Formula & Symmetry & Case & Method & Remark & Average volume per atom [Å³/atom] & experiment \\
\hline
monoclinic iridium monosilicide & P2$_{1}$/c & -1.2% isotropic strain within the (001) plane & PET-OMat-S (machine-learned potential) & - & 14 & unstrained IrSi (Pnma): volume = 13.99 Å³/atom (diffraction) \\
orthorhombic Cs$_{2}$BeGeO$_{4}$ & Fddd & - & r²SCAN & - & 19 & - \\
Ti3CN2 & P-3m1 & - & r²SCAN & - & 10 & - \\
trigonal Co$_{2}$UN$_{2}$ & P$\bar{3}$m1 & - & r²SCAN & - & 12 & - \\
cubic Mo$_{2}$NiGa & F$\bar{4}$3m & - & r2SCAN-L & - & 14 & - \\
triclinic C$_{13}$H$_{11}$ClN$_{2}$O$_{2}$ & P$\bar{1}$ & - & r2SCAN+rVV10 & - & 10 & - \\
tetragonal CoPd$_{4}$Cu & P4/mmm & - & r²SCAN & - & 14 & - \\
Ba2NiGa & Amm2 & - & r2SCAN+rVV10 & - & 31 & - \\
monoclinic FeNb$_{2}$S$_{6}$ & Cm & Cm ordering, 56% unlike pairs & rVV10 & - & 19 & - \\
Rb2CaZn2S4 & C2/m & - & LDA & - & 23 & - \\
monoclinic C$_{10}$H$_{10}$Cl$_{4}$OTi$_{2}$ & P2$_{1}$/c & - & r2SCAN+rVV10 & - & 13 & - \\
TiRh4In3 & I4/mmm & - & MACE-MPA-0 (machine-learned potential) & doubtful: it relaxed to a cell whose proportions differ from the given one's by over 8% & 16 & - \\
tetragonal Ti$_{2}$AuGa$_{2}$ & P4/mbm & - & r²SCAN & - & 16 & - \\
tetragonal Mg$_{4}$Te$_{3}$Se & P$\bar{4}$m2 & - & r2SCAN+rVV10 & - & 31 & - \\
rhombohedral LaYCoNiSe$_{6}$ & R3 & - & PET-OMat-S (machine-learned potential) & - & 21 & - \\
Y2PdSe & Cmcm & - & r²SCAN & - & 23 & - \\